Calculated properties

We ran r2SCAN+rVV10, quasi-harmonic to first order, at constant pressure, with the electrons' part, if any on trigonal AgScTe2 (P-3m1) and found that its heat capacity at constant pressure at 300 K by r2SCAN is 100.4 J/(mol K).
When tetragonal NbO2 (I41/amd) is calculated with DFT (r2SCAN), the energy above hull is 72 meV/atom, the cohesive energy is 6.76 eV/atom, the states at Fermi level is 0.24 per eV per atom, the unenhanced Sommerfeld coefficient is 1.68 mJ/(mol K²) and the density is 5.85 g/cm³. Experiment gives NbO2 (I41/a) a density of 5.9 g/cm³ (single crystal, 293 K). Experiment gives NbO2 (tetragonal, I41/a) a cohesive energy of 6.9272 eV per atom (0 K).
We ran PBEsol+DMFT on ScPtPdIn (F-43m) and found that its electronic heat capacity coefficient γ is 4.372 mJ/(mol K²).
When cubic La21Mn8C12Bi7 (Fm-3m) is calculated with DFT (r2SCAN), the energy above hull is 0.0 meV/atom, the cohesive energy is 5.14 eV/atom, the states at Fermi level is 0.35 per eV per atom, the unenhanced Sommerfeld coefficient is 39.8 mJ/(mol K²), the density is 7.01 g/cm³ and the formation energy with spin-orbit coupling is -0.640 eV/atom.
We ran DFT (r2SCAN) on tetragonal ThNi2B2C (I4/mmm) and found that its energy above hull is 0.0 meV/atom, its cohesive energy is 6.39 eV/atom, its states at Fermi level is 0.54 per eV per atom, its unenhanced Sommerfeld coefficient is 7.62 mJ/(mol K²), its density is 9.26 g/cm³ and its formation energy with spin-orbit coupling is -0.512 eV/atom.
When the (101) surface of Ru2IrSi3 (P4/mmm) (5.6 Å film) is calculated with PBEsol+DMFT, the electronic heat capacity coefficient γ is 8.472 mJ/(mol K²).
We ran DFT (r2SCAN) on tetragonal ZrRu3Ga2 (P4/mmm) and found that its energy above hull is 78 meV/atom, its cohesive energy is 5.51 eV/atom, its states at Fermi level is 0.55 per eV per atom, its unenhanced Sommerfeld coefficient is 7.74 mJ/(mol K²) and its density is 9.99 g/cm³.
When monoclinic Pb2PdCl6 (P21/c) is calculated with r2SCAN+rVV10, the vibrational entropy (50 K) is 69.3 J/(mol K), the vibrational entropy (100 K) is 158.4 J/(mol K), the vibrational entropy (200 K) is 285.3 J/(mol K), the vibrational entropy (298 K) is 368.1 J/(mol K), the vibrational entropy (600 K) is 521.1 J/(mol K) and the vibrational entropy (1000 K) is 634.5 J/(mol K).
We ran DFT (r2SCAN) on hexagonal ScRh6Sn4 (P-6m2) and found that its energy above hull is 151 meV/atom, its cohesive energy is 4.99 eV/atom, its states at Fermi level is 0.38 per eV per atom, its unenhanced Sommerfeld coefficient is 10.0 mJ/(mol K²), its density is 9.66 g/cm³ and its formation energy with spin-orbit coupling is -0.467 eV/atom.
We ran DFT (r2SCAN) on orthorhombic Sc2HfPd3Ge3 (Amm2) and found that its energy above hull is 11 meV/atom, its cohesive energy is 5.19 eV/atom, its states at Fermi level is 0.58 per eV per atom, its unenhanced Sommerfeld coefficient is 12.33 mJ/(mol K²), its density is 8.73 g/cm³ and its formation energy with spin-orbit coupling is -0.923 eV/atom.
When rhombohedral Li2PtP (R3m) is calculated with DFT (r2SCAN), the energy above hull is 0.0 meV/atom, the cohesive energy is 3.87 eV/atom, the states at Fermi level is 0.27 per eV per atom, the unenhanced Sommerfeld coefficient is 2.60 mJ/(mol K²), the density is 6.79 g/cm³ and the formation energy with spin-orbit coupling is -0.799 eV/atom.
We ran PBEsol+DMFT on monoclinic Ti2NbMoSe8 (Cm) (under biaxial strain of +1.5% in the (100) plane, other dimensions fixed) and found that its electronic heat capacity coefficient γ is 38.05 mJ/(mol K²).
We ran r2SCAN+U+rVV10 on monoclinic FeI2 (C2/m) and found that its isochoric heat capacity (50 K) is 40.8 J/(mol K), its isochoric heat capacity (100 K) is 62.1 J/(mol K), its isochoric heat capacity (200 K) is 71.1 J/(mol K), its isochoric heat capacity (298 K) is 73.2 J/(mol K), its isochoric heat capacity (600 K) is 74.4 J/(mol K) and its isochoric heat capacity (1000 K) is 74.7 J/(mol K). Measurements on FeI2 (P-3m1) find a heat capacity of 20.12 cal/(mol K) (298 K).
When tetragonal IrCu (P4/nmm) is calculated with DFT (r2SCAN), the energy above hull is 56 meV/atom, the cohesive energy is 5.45 eV/atom, the states at Fermi level is 0.65 per eV per atom, the unenhanced Sommerfeld coefficient is 3.08 mJ/(mol K²), the density is 16.38 g/cm³ and the formation energy with spin-orbit coupling is 0.052 eV/atom.
When trigonal Hf2Ta3VC6 (P-3m1) is calculated with PBEsol+DMFT, the electronic heat capacity coefficient γ is 9.79 mJ/(mol K²).
When Ni-substituted AuIn2 (3 of 7 Au sites) is calculated with DFT (r2SCAN), the volume change on forming from the elements is -2.64 %, the heat of formation is -0.2650 eV/atom and the energy above competing phases is -0.0027 eV/atom.
We ran r2SCAN, quasi-harmonic to first order, at constant pressure, with the electrons' part, if any on rhombohedral ordered Na0.2Li0.8F (R-3m) and found that its heat capacity at constant pressure at 300 K by r2SCAN is 44.6 J/(mol K).
We ran PET-MAD, harmonic, on a structure that the potential relaxed and DFT didn't on monoclinic CoWBO6 (C2) and found that its ratio of the lowest phonon gap's upper edge to its lower (1 if there is no gap) by a learned potential is 1.01, its zero-point energy by a learned potential is 90.3 meV per atom and its vibrational entropy at 298 K by a learned potential is 134.1 J/(mol K).
When BiSO (I4/mmm) is calculated with PET-OMAD-S (machine-learned potential), the entropy at 298.15 K is 93.21 J/(mol K).
When orthorhombic LaFeSi2 (Cmcm) is calculated with PBEsol+DMFT, the electronic heat capacity coefficient γ is 6.660 mJ/(mol K²).
We ran r2SCAN, quasi-harmonic to first order, at constant pressure, with the electrons' part, if any on hexagonal SrIr6B4 (P6/mmm) and found that its heat capacity at constant pressure at 300 K by r2SCAN is 233 J/(mol K).
We ran DFT (r2SCAN) on tetragonal V4CrMn5 (P4/mmm) and found that its cohesive energy is 4.02 eV/atom, its states at Fermi level is 0.55 per eV per atom, its unenhanced Sommerfeld coefficient is 13.0 mJ/(mol K²) and its density is 6.52 g/cm³.
When orthorhombic Pd4Au3In4 (Immm) is calculated with DFT (r2SCAN), the energy above hull is 48 meV/atom, the cohesive energy is 3.69 eV/atom, the states at Fermi level is 0.28 per eV per atom, the unenhanced Sommerfeld coefficient is 7.3 mJ/(mol K²), the density is 12.16 g/cm³ and the formation energy with spin-orbit coupling is -0.395 eV/atom.
We ran PBEsol+DMFT at 600 K with a fixed double counting, paramagnetic on Mn3Si (Pm-3n) (double counting: fixed, bands: pbesol, kelvin: 600) and found that its paramagnet's gap by DMFT is 0.0 eV, its mass enhancement by DMFT is 1.90, its electronic heat capacity coefficient γ by DMFT, per formula unit is 34.9 mJ/(mol K²), its paramagnet's largest lasting local moment along one axis by DMFT is 0.77 μB and its largest instantaneous local moment along one axis by DMFT is 2.09 μB. Experimentally, Mn3Si (Fm-3m) has a band gap of 0 eV (a metal, no gap) and a Sommerfeld coefficient of 68.8 mJ/(mol K²) (roughly, at low temperatures, from the heat capacity, on a polycrystal).
When Ta7Cr (R-3m) is calculated with r2SCAN, quasi-harmonic to first order, at constant pressure, with the electrons' part, if any, the heat capacity at constant pressure at 300 K by r2SCAN is 200.0 J/(mol K).
We ran DFT (r2SCAN) on LiScO2 (I41/amd) and found that its vibrational entropy (50 K) is 2.0 J/(mol K), its vibrational entropy (100 K) is 10.8 J/(mol K), its vibrational entropy (200 K) is 39.6 J/(mol K), its vibrational entropy (298 K) is 66.8 J/(mol K), its vibrational entropy (600 K) is 126.8 J/(mol K) and its vibrational entropy (1000 K) is 175.6 J/(mol K).
When rhombohedral Li2ZrTeO6 (R3) is calculated with DFT (r2SCAN), the isochoric heat capacity (50 K) is 17 J/(mol K), the isochoric heat capacity (100 K) is 63 J/(mol K), the isochoric heat capacity (200 K) is 141 J/(mol K), the isochoric heat capacity (298 K) is 184 J/(mol K), the isochoric heat capacity (600 K) is 229 J/(mol K) and the isochoric heat capacity (1000 K) is 242 J/(mol K).
When orthorhombic La3PdAg3 (Imm2) is calculated with DFT (r2SCAN), the energy above hull is 46 meV/atom, the cohesive energy is 3.90 eV/atom, the states at Fermi level is 0.85 per eV per atom, the unenhanced Sommerfeld coefficient is 14.07 mJ/(mol K²) and the density is 7.51 g/cm³.
When rhombohedral Zr5C4N (R-3m) is calculated with DFT (r2SCAN), the energy above hull is 10 meV/atom, the cohesive energy is 7.59 eV/atom, the states at Fermi level is 0.16 per eV per atom, the unenhanced Sommerfeld coefficient is 3.8 mJ/(mol K²) and the density is 6.67 g/cm³.
We ran DFT (r2SCAN) on Ca2Ag4Zn5 (Fmmm) and found that its energy above hull is 36 meV/atom, its cohesive energy is 2.30 eV/atom, its states at Fermi level is 0.44 per eV per atom, its unenhanced Sommerfeld coefficient is 11.4 mJ/(mol K²) and its density is 6.49 g/cm³.
When monoclinic La3Ru2In3 (C2/m) is calculated with DFT (r2SCAN), the energy above hull is 0.0 meV/atom, the cohesive energy is 4.49 eV/atom, the states at Fermi level is 0.50 per eV per atom, the unenhanced Sommerfeld coefficient is 9.36 mJ/(mol K²) and the density is 7.74 g/cm³.
When Ca5Au12Al2 (C2/m) is calculated with DFT (r2SCAN), the energy above hull is 78 meV/atom, the cohesive energy is 3.73 eV/atom, the states at Fermi level is 0.35 per eV per atom, the unenhanced Sommerfeld coefficient is 15.8 mJ/(mol K²), the density is 10.97 g/cm³ and the formation energy with spin-orbit coupling is -0.647 eV/atom.